Simulation summary

formula  symmetry  case  method  remark  highest-frequency Γ mode without LO–TO splitting [cm-1]  observed
β′-AgMg  -  -  PBEsol  without LO-TO splitting  210  -
rock-salt ZnO  Fm-3m  at 12 GPa  PET-OMAD-S (machine-learned potential)  without LO-TO splitting  300  ZnO (P63mc) at ambient pressure: highest zone-centre phonon 551.7 cm⁻¹ (single crystal, 10 K, inelastic neutron scattering)
white tin (elemental tin)  -  biaxially strained by +1.6% in the (001) plane  GFN1-xTB (tight binding)  without LO-TO splitting  194  Sn (β-Sn, I41/amd): highest zone-centre phonon 126.6 cm⁻¹ (Γ5 mode, zero-pressure value of fit to pressure data, Raman spectroscopy)
hcp rhenium  P63/mmc  -  PBE  without LO-TO splitting  112  -
BN  F-43m  +1.5% biaxial strain in the (001) plane  PBEsol  without LO-TO splitting  1028  unstrained BN (zinc blende, F-43m): highest zone-centre phonon 1055 cm⁻¹ (UV Raman)
MoSi2-type PdTi2  -  biaxially strained by -0.75% in the (001) plane  PBEsol  without LO-TO splitting  316  -
Sc4BaSi3  P4/mmm  -  PBE  without LO-TO splitting  331  -
H3IO2  P-1  -  r2SCAN+D4  without LO-TO splitting  3697  -